Simulation summary

compound; symmetry; system; theory; remark; result; experiment
La1 Ni1 Si1 Zn1; R3m; -; DFT-PBEsol; -; elastic-constant Debye temperature T_D 315.4 K; -
N32 Sc1 Zr23; Pm; -; DFT-r2SCAN; -; "ρ 6.19 g/cc; energy relative to competing phases 30 meV atom⁻¹; electronic DOS g(E_F) 0.13 per eV per atom"; -
Ti5WMn6; Cmmm; -; DFT-r2SCAN; -; "average QTAIM atomic volume of Ti 9.9 Å3; average QTAIM atomic volume of W 17.5 Å3; average QTAIM atomic volume of Mn 15.4 Å3"; -
Ba1 Hf2 O6 Sr1; R3; under 2.5 GPa; DFT-PBEsol; -; static dielectric constant κ 13.2; -
Br5 In1 Mn1 Sr1; C2/c; -; r²SCAN+U+rVV10 shifted to the HSE06 gap; -; "long-wavelength limit of the optical refractive index n_∞ 1.86; optical permittivity ε_opt 3.45; 589 nm refractive index 1.91; long-wavelength birefringence 0.059; birefringence at a wavelength of 589 nm 0.066; Abbe number (ν_d) 21"; -
N2 Pa2 Sb1; I4/mmm; -; DFT-HSE06; -; highest Pa on-site moment magnitude within atom-centered spheres 0.28 μB; -
Ge1 Pb3 Zr5; P6₃/mcm; -; DFT-r2SCAN; -; "elastic stiffness C11 209 GPa; elastic stiffness C12 72.1 GPa; elastic stiffness C13 56.0 GPa; elastic stiffness C33 198 GPa; elastic stiffness C44 68.1 GPa"; -
ordered HfTe₀.₅Se₀.₅; P6̄m2; (213̄0)-oriented surface; DFT-r2SCAN; -; surface formation energy 0.92 J/m2; -
γ-GaSe; -; -; r²SCAN+rVV10; -; "m*_DOS (electrons) 0.33 m_e; effective conduction band density of states (300 K) 4.9e+18 cm⁻³; energy offset of the second conduction band from the first 0.56 eV; m_h* 0.37 m_e; density of states effective mass of holes 0.72 m_e; hole effective density of states (Nv) at 300 K 1.5e+19 cm⁻³"; GaSe (phase not stated): hole mass = 0.5 m_e (density-of-states, approximate value, p-type, Hall constant)
Ag1 Al2 Br8 Rb1; P3̄; -; r²SCAN+rVV10 shifted to the HSE06 gap; -; "long-wavelength limit of the optical refractive index n_∞ 1.81; optical permittivity ε_opt 3.27; 589 nm refractive index 1.84; long-wavelength birefringence 0.005; birefringence at a wavelength of 589 nm 0.005; Abbe number (ν_d) 34"; -
Ca2Lu3Co5C5; P42; double counting: fixed, bands: r2scan, kelvin: 600; r²SCAN+DMFT at 600 K with a fixed double counting; -; share of the density of states projected onto magnetic ions at the poorer gap edge in dynamical mean-field theory (0 if there is no gap or a wide band sets it) 0.00 %; -
L12 FePt₃; -; -; DFT-PBEsol; not the ground state; cell volume per atom 14.3 Å³ per atom; volume = 14.42 Å³/atom (diffraction)
Co1 Cs2 H6 K1; Fm3̄m; -; DFT-HSE06; -; cell volume per atom 16.4 Å³ per atom; -
PdV2Se2S4; C2/m; -; r²SCAN+rVV10; -; "Im ε_inter at ħω = 0.5 eV 9.8; Im ε_inter at ħω = 0.75 eV 15; Im ε_inter at ħω = 1 eV 12; Im ε_inter at ħω = 1.25 eV 8.1; Im ε_inter at ħω = 1.5 eV 10; Im ε_inter at ħω = 2 eV 13"; -
V2ICl5; P1; -; r²SCAN+U+rVV10; -; magnetization M 0.00 μ_B/atom; -
La2CCl2; P-3m1; -; r²SCAN+D3(BJ); -; minimum optical phonon frequency ω_min at the Γ point (imaginary modes negative) -99.62 cm⁻¹; -
Ca3 Na1 Zn2; P4mm; -; PET-OMat-S (machine-learned potential); -; "Hill shear modulus 11.58 GPa; Young's modulus (Voigt–Reuss–Hill average) 28.12 GPa; C11 35.92 GPa; C12 10.09 GPa; C13 10.32 GPa; C33 19.88 GPa"; -
MoTe2 on Bi2Te2Se; -; -; r²SCAN+rVV10; unreliable, as it has next to no gap; "E_bind 15.4 meV Å⁻²; vdW gap width 3.75 Å; potential step due to the interface dipole -0.0683 eV"; -
Ga1 Si1 Ta3; Cmmm; -; DFT-r2SCAN; -; "unscreened plasma energy of the conduction electrons 3.22 eV; minimum unscreened ħω_p over polarizations 3.03 eV; lowest-energy plasmon 20.54 eV; solar absorptance at zero transmittance 44 %; daylight transmission at 10 nm thickness 23 %; width of the photon-energy range with hyperbolic dispersion 0.00 eV"; -
orthorhombic Er₅Si₄; -; -; DFT-r2SCAN; -; "Im ε_inter at ħω = 3 eV 11; Im ε_inter at ħω = 5 eV 9.0"; -
Be1 Hg1 Te2; P4̄m2; -; r²SCAN and r²SCAN+rVV10; signs depend on the cell's orientation; "Pockels tensor component r51 10.3 pm/V; Pockels tensor component r13 3.53 pm/V"; -
Cu2 Si2 Th1; I4/mmm; -; r²SCAN, quasi-harmonic to first order; -; "average linear CTE at 300 K (r2SCAN) 10.9 10⁻⁶/K; average linear thermal expansion coefficient from 300 to 1000 K calculated with r2SCAN 11.6 10⁻⁶/K; mode-averaged Grüneisen parameter at 300 K calculated with the r²SCAN functional 1.92; α_V B_T (300 K, r²SCAN) 4.40 MPa/K"; -
KMgCl3; P4/mbm; electrons; r²SCAN + spin-orbit coupling; -; "600 K Seebeck coefficient when doped to 1e+18 carriers per cubic centimeter -472 μV K⁻¹; 600 K Seebeck coefficient when doped to 1e+19 carriers per cubic centimeter -277 μV K⁻¹; 600 K Seebeck coefficient when doped to 1e+20 carriers per cubic centimeter -110 μV K⁻¹"; -
Br2 Cd1 Cl2 Cs2; I4/mmm; -; r²SCAN + spin-orbit coupling; -; "energy separation of the spin-split valence bands 0.00 meV; spin-splitting coefficient α_VB 0.00 eV Å; conduction-band spin splitting 0.00 meV; coefficient α of the linear-in-k spin splitting in the conduction band 0.00 eV Å"; -